Computed values

DFT-r2SCAN gives CaAgTeF (P4/nmm) a 50 K vibrational entropy of 23.2 J/(mol K), a 100 K vibrational entropy of 61.2 J/(mol K), a 200 K vibrational entropy of 117.6 J/(mol K), a 298 K vibrational entropy of 154.4 J/(mol K), a 600 K vibrational entropy of 222.4 J/(mol K) and a 1000 K vibrational entropy of 273.2 J/(mol K).
DFT-r2SCAN predicts that FeGe (C2/m) has a 50 K vibrational entropy of 4.8 J/(mol K), a 100 K vibrational entropy of 18.8 J/(mol K), a 200 K vibrational entropy of 44.4 J/(mol K), a 298 K vibrational entropy of 62.4 J/(mol K), a 600 K vibrational entropy of 96.0 J/(mol K) and a 1000 K vibrational entropy of 121.2 J/(mol K). Experimentally, FeGe (cubic B20, P213) has a standard entropy of 65.7 J/(mol K) (single crystal, 298 K, integration of measured specific heat).
r2SCAN+rVV10 predicts that SO3 (P21/c) has a 50 K vibrational entropy of 8.8 J/(mol K), a 100 K vibrational entropy of 22.0 J/(mol K), a 200 K vibrational entropy of 46.8 J/(mol K), a 298 K vibrational entropy of 68.4 J/(mol K), a 600 K vibrational entropy of 119.6 J/(mol K) and a 1000 K vibrational entropy of 164.4 J/(mol K). As measured, it has a standard entropy of 70.7 J/(mol K) (β, 298 K).
r2SCAN+U predicts that VO2(M) (VO2) has a 50 K vibrational entropy of 1.5 J/(mol K), a 100 K vibrational entropy of 8.7 J/(mol K), a 200 K vibrational entropy of 29.4 J/(mol K), a 298 K vibrational entropy of 49.2 J/(mol K), a 600 K vibrational entropy of 93.6 J/(mol K) and a 1000 K vibrational entropy of 129.9 J/(mol K). In the lab, VO2 (P21/c) shows a standard entropy of 102.5 J/(mol K) for V2O4 (alpha, 298 K).
DFT-r2SCAN predicts that NbO2 (C2/m) has a 50 K vibrational entropy of 2.4 J/(mol K), a 100 K vibrational entropy of 11.1 J/(mol K), a 200 K vibrational entropy of 34.2 J/(mol K), a 298 K vibrational entropy of 54.6 J/(mol K), a 600 K vibrational entropy of 99.3 J/(mol K) and a 1000 K vibrational entropy of 135.6 J/(mol K). Experimentally, NbO2 (I41/a) has a standard entropy of 54.51 J/(mol K) (298.15 K, evaluated compilation).
DFT-r2SCAN predicts that ordered Sc0.125Al0.875N (Cm) has a 50 K vibrational entropy of 0.4 J/(mol K), a 100 K vibrational entropy of 2.6 J/(mol K), a 200 K vibrational entropy of 11.4 J/(mol K), a 298 K vibrational entropy of 21.6 J/(mol K), a 600 K vibrational entropy of 48.2 J/(mol K) and a 1000 K vibrational entropy of 71.6 J/(mol K).
DFT-r2SCAN gives Zn2SnSiN4 (Pmn21) a 50 K vibrational entropy of 7.2 J/(mol K), a 100 K vibrational entropy of 32.0 J/(mol K), a 200 K vibrational entropy of 85.6 J/(mol K), a 298 K vibrational entropy of 134.4 J/(mol K), a 600 K vibrational entropy of 247.2 J/(mol K) and a 1000 K vibrational entropy of 342.4 J/(mol K).
DFT-r2SCAN predicts that SrPtSbO6 (P312) has a 50 K vibrational entropy of 18.0 J/(mol K), a 100 K vibrational entropy of 54.9 J/(mol K), a 200 K vibrational entropy of 128.7 J/(mol K), a 298 K vibrational entropy of 190.8 J/(mol K), a 600 K vibrational entropy of 326.7 J/(mol K) and a 1000 K vibrational entropy of 435.6 J/(mol K).
DFT-r2SCAN gives Ca3Ga2Ge3O12 (Ia-3d) a 50 K vibrational entropy of 12 J/(mol K), a 100 K vibrational entropy of 64 J/(mol K), a 200 K vibrational entropy of 210 J/(mol K), a 298 K vibrational entropy of 342 J/(mol K), a 600 K vibrational entropy of 636 J/(mol K) and a 1000 K vibrational entropy of 878 J/(mol K).
r2SCAN+U gives TiVO4 (Cm) a 50 K vibrational entropy of 3.0 J/(mol K), a 100 K vibrational entropy of 17.4 J/(mol K), a 200 K vibrational entropy of 58.2 J/(mol K), a 298 K vibrational entropy of 96.6 J/(mol K), a 600 K vibrational entropy of 184.2 J/(mol K) and a 1000 K vibrational entropy of 256.2 J/(mol K).
DFT-r2SCAN gives YGa2 (P6/mmm) a 50 K vibrational entropy of 13.2 J/(mol K), a 100 K vibrational entropy of 40.8 J/(mol K), a 200 K vibrational entropy of 82.5 J/(mol K), a 298 K vibrational entropy of 110.4 J/(mol K), a 600 K vibrational entropy of 161.1 J/(mol K) and a 1000 K vibrational entropy of 199.2 J/(mol K).
DFT-r2SCAN predicts that Ca2Hf3O8 (C2/m) has a 50 K vibrational entropy of 20 J/(mol K), a 100 K vibrational entropy of 66 J/(mol K), a 200 K vibrational entropy of 172 J/(mol K), a 298 K vibrational entropy of 263 J/(mol K), a 600 K vibrational entropy of 460 J/(mol K) and a 1000 K vibrational entropy of 619 J/(mol K).
DFT-r2SCAN predicts that HfCoAs (F-43m) has a 50 K vibrational entropy of 5.7 J/(mol K), a 100 K vibrational entropy of 24.9 J/(mol K), a 200 K vibrational entropy of 62.4 J/(mol K), a 298 K vibrational entropy of 89.1 J/(mol K), a 600 K vibrational entropy of 139.2 J/(mol K) and a 1000 K vibrational entropy of 177.0 J/(mol K).
DFT-r2SCAN predicts that Ge3Si2O(PO4)6 (P-31c) has a 50 K vibrational entropy of 29 J/(mol K), a 100 K vibrational entropy of 108 J/(mol K), a 200 K vibrational entropy of 310 J/(mol K), a 298 K vibrational entropy of 497 J/(mol K), a 600 K vibrational entropy of 958 J/(mol K) and a 1000 K vibrational entropy of 1364 J/(mol K).
r2SCAN+rVV10 predicts that lizardite-1T (Mg3Si2O5(OH)4) has a 50 K vibrational entropy of 7 J/(mol K), a 100 K vibrational entropy of 34 J/(mol K), a 200 K vibrational entropy of 122 J/(mol K), a 298 K vibrational entropy of 214 J/(mol K), a 600 K vibrational entropy of 439 J/(mol K) and a 1000 K vibrational entropy of 635 J/(mol K). In the lab, Mg3Si2O5(OH)4 (chrysotile) shows a standard entropy of 52.9 cal/(mol K) (298 K).
DFT-r2SCAN gives ErPdTl (P-62m) a 50 K vibrational entropy of 26.7 J/(mol K), a 100 K vibrational entropy of 64.8 J/(mol K), a 200 K vibrational entropy of 112.5 J/(mol K), a 298 K vibrational entropy of 141.6 J/(mol K), a 600 K vibrational entropy of 193.2 J/(mol K) and a 1000 K vibrational entropy of 231.3 J/(mol K).
DFT-r2SCAN predicts that MgGa2SiAs4 (I-42m) has a 50 K vibrational entropy of 25.6 J/(mol K), a 100 K vibrational entropy of 78.4 J/(mol K), a 200 K vibrational entropy of 173.6 J/(mol K), a 298 K vibrational entropy of 242.4 J/(mol K), a 600 K vibrational entropy of 375.2 J/(mol K) and a 1000 K vibrational entropy of 475.2 J/(mol K).
r2SCAN+rVV10 predicts that CH3CsN2O (P212121) has a 50 K vibrational entropy of 24.0 J/(mol K), a 100 K vibrational entropy of 56.8 J/(mol K), a 200 K vibrational entropy of 103.2 J/(mol K), a 298 K vibrational entropy of 137.6 J/(mol K), a 600 K vibrational entropy of 218.4 J/(mol K) and a 1000 K vibrational entropy of 294.4 J/(mol K).
r2SCAN+U predicts that Li2VF6 (P42/mnm) has a 50 K vibrational entropy of 9.0 J/(mol K), a 100 K vibrational entropy of 41.4 J/(mol K), a 200 K vibrational entropy of 118.8 J/(mol K), a 298 K vibrational entropy of 184.5 J/(mol K), a 600 K vibrational entropy of 323.1 J/(mol K) and a 1000 K vibrational entropy of 433.8 J/(mol K).
DFT-r2SCAN gives BiGeSbO6 (P-31c) a 50 K vibrational entropy of 15.3 J/(mol K), a 100 K vibrational entropy of 47.7 J/(mol K), a 200 K vibrational entropy of 115.2 J/(mol K), a 298 K vibrational entropy of 174.6 J/(mol K), a 600 K vibrational entropy of 307.8 J/(mol K) and a 1000 K vibrational entropy of 416.7 J/(mol K).
DFT-r2SCAN gives Ca2Zn2As3 (C2/m) a 50 K vibrational entropy of 25.2 J/(mol K), a 100 K vibrational entropy of 86.1 J/(mol K), a 200 K vibrational entropy of 183.4 J/(mol K), a 298 K vibrational entropy of 248.5 J/(mol K), a 600 K vibrational entropy of 367.5 J/(mol K) and a 1000 K vibrational entropy of 455.7 J/(mol K).
DFT-r2SCAN gives Cu8Ga2Al (C2/m) a 50 K vibrational entropy of 28 J/(mol K), a 100 K vibrational entropy of 112 J/(mol K), a 200 K vibrational entropy of 260 J/(mol K), a 298 K vibrational entropy of 360 J/(mol K), a 600 K vibrational entropy of 544 J/(mol K) and a 1000 K vibrational entropy of 684 J/(mol K).
r2SCAN+rVV10 gives BSF (P21/m) a 50 K vibrational entropy of 5.7 J/(mol K), a 100 K vibrational entropy of 16.2 J/(mol K), a 200 K vibrational entropy of 37.5 J/(mol K), a 298 K vibrational entropy of 56.1 J/(mol K), a 600 K vibrational entropy of 97.8 J/(mol K) and a 1000 K vibrational entropy of 132.9 J/(mol K).
DFT-r2SCAN predicts that Ba2Cu2Cd2S5 (C2/m) has a 50 K vibrational entropy of 67 J/(mol K), a 100 K vibrational entropy of 167 J/(mol K), a 200 K vibrational entropy of 318 J/(mol K), a 298 K vibrational entropy of 418 J/(mol K), a 600 K vibrational entropy of 604 J/(mol K) and a 1000 K vibrational entropy of 742 J/(mol K).
r2SCAN+rVV10 predicts that Cs3RbK2Bi2 (P3m1) has a 50 K vibrational entropy of 143.2 J/(mol K), a 100 K vibrational entropy of 263.2 J/(mol K), a 200 K vibrational entropy of 396.8 J/(mol K), a 298 K vibrational entropy of 475.2 J/(mol K), a 600 K vibrational entropy of 614.4 J/(mol K) and a 1000 K vibrational entropy of 716.0 J/(mol K).
DFT-r2SCAN gives Ba3Lu4O9 (R3) a 50 K vibrational entropy of 53 J/(mol K), a 100 K vibrational entropy of 150 J/(mol K), a 200 K vibrational entropy of 320 J/(mol K), a 298 K vibrational entropy of 446 J/(mol K), a 600 K vibrational entropy of 702 J/(mol K) and a 1000 K vibrational entropy of 901 J/(mol K).
DFT-r2SCAN gives C15 ZrMo2 (Fd-3m) a 50 K vibrational entropy of 6.0 J/(mol K), a 100 K vibrational entropy of 26.7 J/(mol K), a 200 K vibrational entropy of 65.7 J/(mol K), a 298 K vibrational entropy of 92.7 J/(mol K), a 600 K vibrational entropy of 143.4 J/(mol K) and a 1000 K vibrational entropy of 181.2 J/(mol K).
r2SCAN+rVV10 predicts that HgZn2Te3 (Cc) has a 50 K vibrational entropy of 56.4 J/(mol K), a 100 K vibrational entropy of 122.4 J/(mol K), a 200 K vibrational entropy of 213.0 J/(mol K), a 298 K vibrational entropy of 270.0 J/(mol K), a 600 K vibrational entropy of 372.6 J/(mol K) and a 1000 K vibrational entropy of 448.8 J/(mol K).
DFT-r2SCAN predicts that Pm2O3 (P-3m1) has a 50 K vibrational entropy of 10.5 J/(mol K), a 100 K vibrational entropy of 34.5 J/(mol K), a 200 K vibrational entropy of 82.5 J/(mol K), a 298 K vibrational entropy of 120.5 J/(mol K), a 600 K vibrational entropy of 199.5 J/(mol K) and a 1000 K vibrational entropy of 261.0 J/(mol K).
DFT-r2SCAN gives K2Cu3P4O12F4 (P21/c) a 50 K vibrational entropy of 52 J/(mol K), a 100 K vibrational entropy of 160 J/(mol K), a 200 K vibrational entropy of 355 J/(mol K), a 298 K vibrational entropy of 512 J/(mol K), a 600 K vibrational entropy of 860 J/(mol K) and a 1000 K vibrational entropy of 1152 J/(mol K).
DFT-r2SCAN predicts that alpha-LiIO3 has a 50 K vibrational entropy of 9.5 J/(mol K), a 100 K vibrational entropy of 31.0 J/(mol K), a 200 K vibrational entropy of 74.0 J/(mol K), a 298 K vibrational entropy of 109.0 J/(mol K), a 600 K vibrational entropy of 183.5 J/(mol K) and a 1000 K vibrational entropy of 244.0 J/(mol K).
DFT-r2SCAN gives SrMgO2 (Pnma) a 50 K vibrational entropy of 4.4 J/(mol K), a 100 K vibrational entropy of 19.2 J/(mol K), a 200 K vibrational entropy of 54.0 J/(mol K), a 298 K vibrational entropy of 83.2 J/(mol K), a 600 K vibrational entropy of 145.2 J/(mol K) and a 1000 K vibrational entropy of 194.4 J/(mol K).